With HSE06+D3, we obtain for gamma-GaSe (space group R3m) (+0.8% uniaxial strain along [1-100]) a cell parameter a of 3.781 Å, a length of lattice vector c of 24.47 Å, a density of 4.913 g/cc, a mean NN distance of 2.455 Å, a shortest Ga nearest-neighbour distance of 2.450 Å and a longest Ga–neighbour distance in the first coordination sphere of 2.465 Å. As measured, unstrained GaSe (phase not stated) has a density of 5.03 g/cm³ (298 K). As measured, unstrained GaSe (γ (3R), R3m) has a = 3.755, c = 23.91 Å.
Calculations on Sr2Ca2AsBiO (space group No. 107) (+3% (110) biaxial strain) with r²SCAN yield a cell parameter a of 4.773 Å, a length of lattice vector c of 17.36 Å, a density of 4.668 g/cc, a mean NN distance of 2.803 Å, a shortest Sr nearest-neighbour distance of 2.533 Å and a longest Sr–neighbour distance in the first coordination sphere of 3.536 Å.
With GGA-PBEsol, we obtain for CrVZrN3 (space group No. 156) (+0.75% (0001) biaxial strain) a cell parameter a of 3.062 Å, a length of lattice vector c of 7.121 Å, a density of 6.784 g/cc, a mean NN distance of 2.094 Å, a shortest V nearest-neighbour distance of 2.068 Å and a longest V–neighbour distance in the first coordination sphere of 2.124 Å.
With HSE06+D3, we obtain for C8H6N2O2S4 (space group No. 2) (at 3 GPa) a cell parameter a of 4.523 Å, a b-axis length of 5.410 Å, a length of lattice vector c of 9.869 Å, a density of 2.028 g/cc, a mean NN distance of 1.290 Å and a shortest N nearest-neighbour distance of 1.362 Å. In experiments on C8H6N2O2S4 (P-1), a = 4.733, b = 5.627, c = 10.879 Å (single crystal, 298 K, single-crystal X-ray diffraction, on the paper's own axes).
Calculations on sulfur-site phosphorus (P_S) (4-fold site) in Sc3S4 (space group No. 65) (12.5% P-doped) with r²SCAN yield a cell parameter a of 7.464 Å, a b-axis length of 10.25 Å, a length of lattice vector c of 3.707 Å, an average bond length at the dopant site (4 nearest neighbors) of 2.554 Å and a relative change in mean atomic volume of 1.253 %.
With r²SCAN, we obtain for arsenic-site silicon (Si_As) in ordered Ga0.5Al0.5As0.5Sb0.5 (space group No. 115) (1-in-8 replacement) a cell parameter a of 4.170 Å, a length of lattice vector c of 11.89 Å, an average bond length at the dopant site (4 nearest neighbors) of 2.431 Å and a relative change in mean atomic volume of -0.114 %.
With revPBE, we obtain for NbSe3 (niobium triselenide) (space group No. 11) (remark: it relaxed far from the starting structure) a cell parameter a of 13.276 Å, a b-axis length of 3.529 Å, a length of lattice vector c of 17.000 Å and a crystallographic angle β of 117.48 degrees.
Calculations on Au3Ag7In2 (space group P3m1) with r²SCAN yield a cell parameter a of 3.002 Å and a length of lattice vector c of 28.22 Å.
With r²SCAN+D3(BJ), we obtain for C4N5S3 (space group No. 2) (+1% [010] uniaxial strain) a cell parameter a of 4.147 Å, a b-axis length of 8.492 Å, a length of lattice vector c of 9.909 Å, a density of 2.181 g/cc, a mean NN distance of 1.427 Å and a shortest S nearest-neighbour distance of 1.619 Å. In the lab, C4N5S3 (P-1) shows a = 4.446, b = 8.407, c = 9.671 Å (single crystal, 293 K, single-crystal X-ray diffraction, on the paper's own axes).
Calculations on NbPtS2Se2 (space group No. 6) with r²SCAN+D3(BJ) yield a cell parameter a of 5.923 Å, a b-axis length of 3.513 Å, a length of lattice vector c of 5.931 Å, a density of 6.865 g/cc, a mean NN distance of 2.456 Å and a conventional unit-cell parameter β of 90.99 degrees.
Calculations on C10H14MgN4O8 (space group No. 2) (at 1 GPa) with HSE06+D3 yield a cell parameter a of 5.166 Å, a b-axis length of 7.053 Å, a length of lattice vector c of 9.495 Å, a density of 1.745 g/cc, a mean NN distance of 1.140 Å and a shortest N nearest-neighbour distance of 1.311 Å.
Calculations on Li2Pd3B (space group No. 212) with BEEF-vdW yield a cell parameter a of 6.867 Å. When it is measured, a = 6.753 Å.
Calculations on Y2Mo4O15 (space group No. 14) with r²SCAN+D4 yield a cell parameter a of 6.778 Å, a b-axis length of 9.592 Å, a length of lattice vector c of 10.523 Å and a crystallographic angle β of 105.48 degrees. Measurements on Y2Mo4O15 (P21/c) find a = 6.811, b = 9.583, c = 10.512 Å (monoclinic, single crystal, 293 K, single-crystal X-ray diffraction, on the paper's own axes).
Calculations on ordered In0.8Ga0.2P0.6As0.4 (space group No. 160) with r²SCAN yield a cell parameter a of 4.170 Å, a length of lattice vector c of 51.25 Å, a density of 4.982 g/cc and a mean NN distance of 2.531 Å.
With GGA-PBEsol, we obtain for Ti2Te3 (space group No. 148) a cell parameter a of 6.635 Å, a length of lattice vector c of 18.75 Å, a density of 6.668 g/cc and a mean NN distance of 2.740 Å.
With r²SCAN, we obtain for Al3NPAs (space group No. 156) (-1% [1-100] uniaxial strain) a cell parameter a of 3.640 Å, a length of lattice vector c of 18.20 Å, a density of 3.171 g/cc, a mean NN distance of 2.144 Å, a shortest N nearest-neighbour distance of 1.887 Å and a longest N–neighbour distance in the first coordination sphere of 1.889 Å.
With r²SCAN, we obtain for SnFe3Ge2 (space group No. 191) a cell parameter a of 5.191 Å, a length of lattice vector c of 4.047 Å, a density of 7.586 g/cc, a mean NN distance of 2.531 Å, a shortest Fe nearest-neighbour distance of 2.518 Å and a longest Fe–neighbour distance in the first coordination sphere of 2.596 Å.
With HSE, we obtain for ordered Sn0.5Si0.5O2 (space group No. 82) (+3% (001) biaxial strain) a cell parameter a of 5.475 Å, a length of lattice vector c of 7.655 Å, a density of 3.051 g/cc, a mean NN distance of 1.672 Å, a shortest O nearest-neighbour distance of 1.622 Å and a longest O–neighbour distance in the first coordination sphere of 1.622 Å.
Calculations on GaPO2S2 (space group P1) with HSE yield a cell parameter a of 5.163 Å, a b-axis length of 5.395 Å, a length of lattice vector c of 5.452 Å, a density of 2.780 g/cc and a mean NN distance of 1.753 Å.
With r²SCAN, we obtain for ZrIrCu (space group No. 63) a cell parameter a of 4.185 Å, a b-axis length of 9.192 Å, a length of lattice vector c of 5.103 Å, a density of 11.74 g/cc and a mean NN distance of 2.629 Å.
With r²SCAN, we obtain for nitrogen-site carbon (C_N) (4-fold site) in Ba5NbN4F2 (space group No. 38) (1-in-16 replacement) a cell parameter a of 7.925 Å, a b-axis length of 10.37 Å, a length of lattice vector c of 6.375 Å, a mean distance between the dopant and the closest atom of 2.039 Å and a relative change in mean atomic volume of -0.013 %.
With HSE, we obtain for AuAlSiSe4 (space group No. 82) a cell parameter a of 5.698 Å, a length of lattice vector c of 10.48 Å, a density of 5.542 g/cc and a mean NN distance of 2.356 Å.
Calculations on HfSe2 (hafnium diselenide) (space group No. 166) with HSE06+D3 yield a cell parameter a of 3.737 Å, a length of lattice vector c of 19.47 Å, a density of 7.118 g/cc, a mean NN distance of 2.660 Å and a mean interlayer distance of 6.489 Å. As measured, HfSe2 (P-3m1) has a density of 7.46 g/cm³.
Calculations on SmTlSe2 (space group R-3m) with GGA-PBEsol yield a cell parameter a of 4.238 Å, a length of lattice vector c of 22.21 Å, a density of 7.395 g/cc and a mean NN distance of 2.992 Å. In experiments on it, a = 4.27, c = 23.1 Å (α-NaFeO2 type). In experiments on SmTlSe2 (monoclinic), the density is 6.94 g/cm³ (X-ray).